| Crystal | Symmetry | System | experiment | Functional | Remark | Theoretical band gap [eV] |
|---|---|---|---|---|---|---|
| silver gallium ditelluride | I-42d | - | band gap 1.32 eV | r2SCAN | - | 0.7 |
| KNaO$_{6}$TaW | P4bm | - | - | r2SCAN | - | 0.0 |
| cavoite (CaO$_{7}$V$_{3}$) | - | - | - | HSE06 | - | 3.9 |
| Ca$_{2}$CuIr | P4/mmm | - | - | r2SCAN | - | 0.0 |
| Hf$_{4}$MgN$_{5}$ | I4/m | - | - | r2SCAN | - | 0.0 |
| Ag$_{3}$C$_{6}$CdKN$_{6}$ | P312 | - | - | DSH | - | 6.0 |
| CsFS$_{2}$Th | P2$_{1}$/m | (0 1 0)-oriented surface, 8.4 Å thick film | - | HSE12 | - | 3.7 |
| Se$_{6}$Sn$_{2}$Tl$_{3}$Y | C2/m | - | - | HSE06 | - | 0.0 |
| Hf4O4TeS3 | Pmm2 | - | - | HSE06+D3 | doubtful: the cells may differ in a second way, such as a distortion that only some of them made, so their differences needn't come from the stated change | 1.4 |
| Al$_{3}$InP$_{3}$Sb | P3m1 | - | - | PBE0 | - | 1.7 |
| Al$_{2}$Li$_{2}$O$_{5}$V | R3m | - | - | r2SCAN+U | - | 2.2 |
| CaC2-type barium dicarbide | - | - | - | DD-r2SCANH with spin-orbit coupling | - | 4.2 |